DFT results

We ran DFT-r2SCAN on AlN in F-43m and found that its gap slope with pressure is 4.0 meV/GPa, its calculated gap slope with log volume is -0.83 eV, its calculated least direct gap slope with log volume is -9.30 eV and its hydrostatic bulk modulus is 211 GPa. When AlN (wurtzite, P63mc) is measured, the pressure slope of the gap is 49 meV/GPa and the bulk modulus is 207.9 GPa.
When Cl_O in C₄H₄BrN₂NaO₃ in C2/c (crystallographic site 8f, atomic coordinates (0.15, 0.36, 0.86)) is calculated with r2SCAN+rVV10 with HSE06 band edges, the zero phonon line (electron capture at charge +1) is 2.70 eV, the relaxation energy (electron capture at charge +1) is 0.79 eV, the mean phonon energy (electron capture at charge +1) is 138 meV, the classical barrier to nonradiative capture (electron capture at charge +1) is 1.15 eV, the emission peak if radiative (electron capture at charge +1) is 1.91 eV and the emission width at 300 K (electron capture at charge +1) is 0.78 eV.
When V_S in IrSbS in Pbca (at the chemical potential limit most favorable to the defect) is calculated with r2SCAN with HSE06 band edges, the formation energy with Fermi level in mid gap is 2.23 eV.
When triclinic niobium trisulfide is calculated with r2SCAN+rVV10 and r2SCAN, the mean longitudinal polar phonon is 37 meV.
We ran DFT-r2SCAN on WReC₂ in Imm2 and found that its bulk modulus is 422 GPa.
We ran r2SCAN+rVV10 on CoAl(110)/tetragonal zirconia-type ZrO₂(101) (remark: this method failed a lab check: a work of adhesion's change between two substrates) and found that its work of separation is 1.35 J/m², its work of adhesion (at most twice the metal's surface energy) is 1.35 J/m² and its contact angle is 120 degrees.
When holes in langasite-type La₃Ga₅HfO₁₄ is calculated with r2SCAN with spin–orbit coupling, the highest power factor over relaxation time (300 K) is 15 ×10¹⁰ W/(m K² s), the highest power factor over relaxation time (600 K) is 16 ×10¹⁰ W/(m K² s) and the highest power factor over relaxation time (900 K) is 15 ×10¹⁰ W/(m K² s).
We ran DFT-r2SCAN on Ba₂BiF₈ in Imm2 and found that its vibrational free energy (50 K) is 37 meV/atom, its vibrational free energy (100 K) is 33 meV/atom, its vibrational free energy (200 K) is 15 meV/atom, its vibrational free energy (298 K) is -12 meV/atom, its vibrational free energy (600 K) is -139 meV/atom and its vibrational free energy (1000 K) is -366 meV/atom.
When Ca₃Pd₃Tl₂Pb in Amm2 is calculated with DFT-r2SCAN, the unscreened plasma energy of free electrons is 3.93 eV, the least unscreened plasma energy over polarisations is 3.69 eV, the lowest plasmon is 10.25 eV, the plasmonic quality −ε1/ε2 at 633 nm is 0.58, the sunlight absorbed by an opaque piece is 36 % and the daylight through a 10 nm film is 33 %.
When Na₂Ce₂Br₇ in Imm2 is calculated with r2SCAN+U, the electron density of states mass is 17 m_e, the effective density of conduction states at 300 K is 1.7e+21 per cm³, the distance to the next conduction band of its spin is 0.09 eV, the distance to the conduction bottom of the other spin is 0.37 eV, the hole mass is 44 m_e and the hole density of states mass is 15 m_e.
When CuNiF₄ in Pc is calculated with r2SCAN+U, the distance to the next valence band of its spin is 0.66 eV.
When Cu₁₃Co₂ in C2/m is calculated with PET-OMat-S (machine-learned potential), the lowest optical phonon at the zone centre (negative if imaginary) is 104.7 cm⁻¹.
We ran r2SCAN with spin–orbit coupling on electrons in TiSi2O6 in C2/c (remark: The electrons are so heavy that they may hop rather than move in bands, which the calculation assumes) and found that its Seebeck coefficient at 600 K (doping 1e+18 per cm³) is -825 μV/K, its Seebeck coefficient at 600 K (doping 1e+19 per cm³) is -626 μV/K, its Seebeck coefficient at 600 K (doping 1e+20 per cm³) is -428 μV/K and its Seebeck coefficient at 600 K (doping 1e+21 per cm³) is -228 μV/K.
We ran r2SCAN+rVV10 on the (001) surface plane of C₁₂H₈Cl₂CoN₄S₂ in P-1 (outermost layer Cl, subsurface Cl, H and C, from the bulk band edges) and found that its surface ionization energy is 4.4 eV.
When Sc₅PdGa₂ in I4/mcm is calculated with DFT-r2SCAN, the mean Bader basin volume (Sc) is 13.9 Å³, the mean Bader basin volume (Pd) is 38.7 Å³ and the mean Bader basin volume (Ga) is 28.4 Å³.
When ScV2N in Cmmm is calculated with DFT-r2SCAN, the calculated band gap is 0.0 eV.
We ran DFT-r2SCAN on ScSe₃ in Cmcm and found that its bulk modulus is 46 GPa.
We ran DFT-r2SCAN on Mg₆Ag₂Ga in Immm and found that its mean Bader charge (Mg) is 1.35 e, its mean Bader charge (Ag) is -2.69 e and its mean Bader charge (Ga) is -2.74 e.
We ran DFT-r2SCAN on the (110) surface of SrCu3Ru4O12 in Im-3 (ending in 2 O over Cu2Ru2O2) and found that its work function is 5.2 eV.
We ran DFT-r2SCAN on the (001) surface of Zn4V2O9 in P21 (ending in 2 O (out of 3 O) over O, V, half a plane of V, O, ZnO, O (out of 3 O) and 2 O, from the bulk band edges) and found that its surface ionization energy is 9.0 eV.
We ran r2SCAN+rVV10 on C in R-3m and found that its exfoliation energy is 20.1 meV/Å², its exfoliation energy is 52 meV/atom, its exfoliation energy from a better stacking is 22.4 meV/Å², its layer work function is 4.26 eV and its layer thickness between outermost nuclei is 0 Å.
When GaAl₄AsSb₄ in R3m is calculated with DFT-PBEsol, the volume is 28 Å³ per atom.
When ScAlSi₂ in P-3m1 (constrained to the LaAlSi₂ lattice) is calculated with HISS (remark: doubtful), the density of states within about 0.2 eV of the Fermi level is 0.193 states/eV per atom.
We ran DFT-r2SCAN on the (010) surface plane of Hf₅B₆ in Cmmm and found that its adsorption energy of H by r2SCAN is -0.95 eV, its adsorption energy of Cl by r2SCAN is -2.93 eV and its adsorption energy of H less that of Cl by r2SCAN is 1.98 eV.
When C17H16O2S in P-1 is calculated with r2SCAN+rVV10, the mean electron effective mass is 6.80 electron masses.
We ran DFT-HSE06 on Ba2Ge5N8 in Pmn21 and found that its calculated band gap is 3.4 eV.
We ran r2SCAN+rVV10 with HSE06 band edges on C_P in K₄BeP₂ in R-3m (at the chemical potential limit most favorable to the defect) and found that its formation energy with Fermi level at valence band top (charge +1) is 2.73 eV, its formation energy with Fermi level at valence band top (charge 0) is 3.15 eV and its formation energy with Fermi level at valence band top (charge -1) is 4.97 eV.
We ran DFT-r2SCAN on GaSb₃(PO₄)₆ in R3 and found that its field gradient Vzz (Ga) is -0.48 ×10²¹ V/m², its field gradient's asymmetry (Ga) is 0.00, its quadrupole coupling size (Ga) is 1.98 MHz and its highest NQR line (Ga) is 0.990 MHz.
We ran HISS on Cr₄AgZnS₈ in F-43m and found that its largest spin moment on one atom is 2.952 μB.
We ran DFT-r2SCAN on sodium permanganate in P2₁/c and found that its elastic constant (C46) is -6.7 GPa.
When Hf₃Te₂ in I4/mmm is calculated with r2SCAN+rVV10, the interband ε2 (0.5 eV) is 13, the interband ε2 (0.75 eV) is 11, the interband ε2 (1 eV) is 11, the interband ε2 (1.25 eV) is 8.2, the interband ε2 (1.5 eV) is 8.4 and the interband ε2 (2 eV) is 8.4.
We ran DFT-r2SCAN on Ba₂YF₇ in P2₁/c (at T = 300 K) and found that its frequency below which heat is carried (50%) is 38 cm-1 and its frequency below which heat is carried (90%) is 113 cm-1.